Simulation summary

r2SCAN gives tetragonal CaCu<sub>2</sub>AlS<sub>4</sub> in I-42m, No. 121 an unsigned quadrupole coupling constant (QCC) of Cu of 10.8 MHz, a frequency of the uppermost Cu NQR line of 5.41 MHz, a zz component of the Al electric-field-gradient tensor in its principal axis system of 0.19 ×10²¹ V/m², a quadrupole asymmetry parameter for aluminum of 0.00, an unsigned quadrupole coupling constant (QCC) of Al of 0.663 MHz and a frequency of the uppermost Al NQR line of 0.199 MHz.
r2SCAN+U predicts that ilmenite-type NiMnO<sub>3</sub> (01-12) in R-3, No. 148 (terminated by O over O and Ni, from the bulk band edges) has a VBM depth below vacuum of 6.72 eV.
PBEsol, with HSE06's band energies predicts that cubic boron arsenide (carriers: holes) has a hole mobility along the highest-mobility axis (full matrix elements) of 2400 cm²/(V s), a hole mobility weighted by the density-of-states effective mass to the power 3/2 of 990 cm²/(V s), a momentum relaxation time τ<sub>m</sub> for holes of 470 fs, a thermopower magnitude at a hole density of 10¹⁸ cm⁻³ from the same model of 360 μV K⁻¹, an acoustic-phonon contribution to the hole resistivity, to the nearest 5% of 55 % and a valence-band DOS mass m*<sub>DOS</sub> based on HSE06 band energies of 0.55 m0.
r2SCAN shifted to the HSE06 gap predicts that cubic La<sub>3</sub>Al<sub>5</sub>S<sub>12</sub> in Ia-3d, No. 230 has a threshold energy for direct absorption of 10 per micrometer of 3.89 eV, a linear absorption coefficient (direct transitions, 589 nm) of 0.00 per μm and a η<sub>max</sub> of an ideal 0.5 μm thick solar cell (direct transitions only) of 1.8 %.
r2SCAN gives tetragonal Fe<sub>2</sub>Rh<sub>3</sub>Zn in P4/mmm, No. 123 a shortest Fe–Rh distance of 2.55 Å and a shortest Rh–Zn distance of 2.61 Å.
HSE06 gives monoclinic ordered SnS<sub>0.25</sub>Se<sub>0.75</sub> in C2/m, No. 12 (-2.4% uniaxial strain parallel to [001]) a computed VBM–CBM gap of 0.00 eV. Experimentally, unstrained SnS0.25Se0.75 (alloy, Pnma) has a band gap of 0.99 eV (77 K).
PBEsol gives rhombohedral In<sub>4</sub>GaP<sub>2</sub>Sb<sub>3</sub> in R3m, No. 160 (under biaxial strain of +1.6% in the (0001) plane) a strain energy of 4.858 meV per atom and an average in-plane normal stress (+ tensile, − compressive) of 1.598 GPa.
HSE06 gives substitutional N on the O site (N<sub>O</sub>) in melt-quenched amorphous Y<sub>2</sub>O<sub>3</sub> (site-averaged) (remark: this method failed its lab check; a learned potential made the glass) a charge-state transition level (+/0) referenced to the VBM of 2.35 eV, a charge-state transition level (+/0) under the CBM of 2.84 eV, a charge-state transition level (0/−) referenced to the VBM of 2.14 eV, a charge-state transition level (0/−) under the CBM of 3.06 eV, a charge-state transition level (+/−) referenced to the VBM of 2.25 eV and a charge-state transition level (+/−) under the CBM of 2.95 eV.
r2SCAN+D3 gives α-copper indium diselenide an elastic stiffness constant C<sub>33</sub> of 83.1 GPa, an elastic stiffness constant C<sub>44</sub> of 33.5 GPa and an elastic stiffness constant C<sub>66</sub> of 33.0 GPa.
r2SCAN gives amorphous zirconium-aluminum-silicon (50 at.% Zr, 19 at.% Al and 31 at.% Si) (remark: a learned potential made the glass) a harmonic specific heat at 500 K of 0.404 J g⁻¹ K⁻¹ and a harmonic specific heat at 600 K of 0.409 J g⁻¹ K⁻¹.
r2SCAN gives triclinic C<sub>14</sub>H<sub>16</sub>N<sub>2</sub>O<sub>8</sub>Zn in P-1, No. 2 a r2SCAN E<sub>g</sub> w/o SOC of 2.06 eV.
r2SCAN with HSE06 band edges predicts that a Ba monovacancy (V<sub>Ba</sub>) in triclinic barium zinc pyrophosphate in P-1, No. 2 (remark: further charges may be stable) has an unpaired-electron count n<sub>unp</sub> at a net charge of +1 of 1, an unpaired-electron count n<sub>unp</sub> at a net charge of 0 of 0.00, an unpaired-electron count n<sub>unp</sub> at a net charge of -1 of 1 and an unpaired-electron count n<sub>unp</sub> at a net charge of -2 of 0.00.